Ag3AsSe3 (C2/c) was studied in r2SCAN, where its enthalpy of formation equals -0.15 eV per atom. When Ag3AsSe3 (R3c) is measured, the formation enthalpy is -101.8 kJ/mol (powder, 298 K, EMF with solid electrolyte).

Within SevenNet-0 (machine-learned potential), scandium hafnium telluride (Sc2HfTe4) (Cmmm) is found to have a bulk modulus B of 32 GPa.

niobium vanadium nitride (Nb3VN4) (P6_3/mmc) (double counting: fixed, bands: r2scan, kelvin: 600) was studied in r²SCAN+DMFT at 600 K with a fixed double counting, where its smaller of the magnetic-ion shares of the valence and conduction band edge states in DMFT, taken as 0 when no gap exists or a wide band sets it equals 0.00 %.

Within r2SCAN, TbCu4Ag (F-43m) is found to have a theoretical density of 9.74 g/cm³, a formation energy ΔE_cp relative to the most competing phases of -39 meV atom⁻¹ and a total DOS at the Fermi energy of 0.54 per eV per atom.

Within r2SCAN, the Ca-Pd-Ag compound Ca4Pd2Ag (Cm) is found to have an avg. Bader charge (Ca) of 1.28 e, an avg. Bader charge (Pd) of -1.82 e and an avg. Bader charge (Ag) of -1.49 e.

the Ba-Mg-Pd compound BaMg3Pd (Pm-3m) was studied in r2SCAN, where its nearest-neighbour Mg–Pd distance equals 2.59 Å and its nearest-neighbour Ba–Mg distance equals 3.66 Å.

Cu3GeTe4 (Pmn2_1) was studied in r²SCAN+rVV10, where its average volume per atom equals 25.7 Å^3/atom.

Within WC, KCs4CuO2Se (P4/mmm) (remark: doubtful: it includes the strain energy of another functional's geometry) is found to have an enthalpy of formation of -1.06 eV per atom.

Within r2SCAN, potassium lithium zirconium oxide (KLi6ZrO6) (R-3m) is found to have an unscreened intraband plasma energy of 1.60 eV, a minimum Drude plasma frequency over polarization directions of 1.46 eV, a lowest-energy plasmon of 1.69 eV, a width of the transparent window on the high-energy side of the plasmon of 4.63 eV, an α_s (opaque sample) of 76 % and a visible transmittance T_vis at a film thickness of 10 nm of 95 %.

CmPS3 (P-1) was studied in r²SCAN+rVV10, where its theoretical density equals 5.18 g/cm³, its formation energy ΔE_cp relative to the most competing phases equals 114 meV atom⁻¹ and its E_coh per atom equals 4.58 eV per atom.

Within r²SCAN and r²SCAN+rVV10, Sn2SeS3 (Cm) (remark: signs depend on the cell's orientation) is found to have an electro-optic coefficient r23 of 0.70 pm/V, an electro-optic coefficient r42 of 0.70 pm/V, an electro-optic coefficient r11 of 0.38 pm/V, an electro-optic coefficient r53 of 0.37 pm/V, an electro-optic coefficient r31 of 0.24 pm/V and an electro-optic coefficient r13 of -0.11 pm/V.

lanthanum bismuth telluride (La10Bi3Te3) (P-62m) was studied in r²SCAN+rVV10, where its DOS at E_F equals 0.69 per eV per atom.

Within PBEsol, barium vanadium oxide (Ba5V5O14) (P-3m1) (+1.5% biaxial strain in (0001), no Poisson relaxation) (remark: doubtful) is found to have a ΔE vs. the undeformed cell of 4.416 meV atom⁻¹ and a mean biaxial stress (tension positive) of 3.455 GPa.

Within r2SCAN, SrMn3P2 (C2/m) is found to have a principal component of the electric field gradient at the strontium site of -4.26 ×10²¹ V/m², an asymmetry parameter η of the Sr EFG tensor of 0.85, an absolute value of the nuclear quadrupole coupling constant of strontium of 31.4 MHz and a highest ν_NQR(Sr) of 4.91 MHz.

Within r²SCAN+rVV10, silver platinum telluride (AgPt4Te8) (F-43m) is found to have a bulk modulus B of 58 GPa.

NiTeO4 (P2_1/c) (start: r²SCAN) was studied in DFT (r²SCAN), where its starting DFT (r2SCAN) gap for G0W0 equals 1.08 eV.